{"compound": "rubidium aluminum silicide (RbAlSi)", "space_group": "P-6m2", "method": "DFT-r2SCAN", "remark": "doubtful: two programs disagree under PBEsol", "mean lattice thermal conductivity at 300 K [W/(m K)]": 9.778, "lattice thermal conductivity across the c axis at 300 K [W/(m K)]": 13.46, "lattice thermal conductivity along the c axis at 300 K [W/(m K)]": 2.409, "mean lattice thermal conductivity at 300 K with a single isotope of each element [W/(m K)]": 9.888}
{"compound": "zinc blende cadmium(II) sulfide", "system": "+0.5% biaxial strain parallel to (110)", "method": "PET-OMat-S (machine-learned potential)", "mean lattice thermal conductivity at 300 K [W/(m K)]": 17.54, "mean lattice thermal conductivity at 300 K with a single isotope of each element [W/(m K)]": 18.42, "measured": "unstrained CdS (P63mc): thermal conductivity = 20 W/(m K) (283 K, handbook value)"}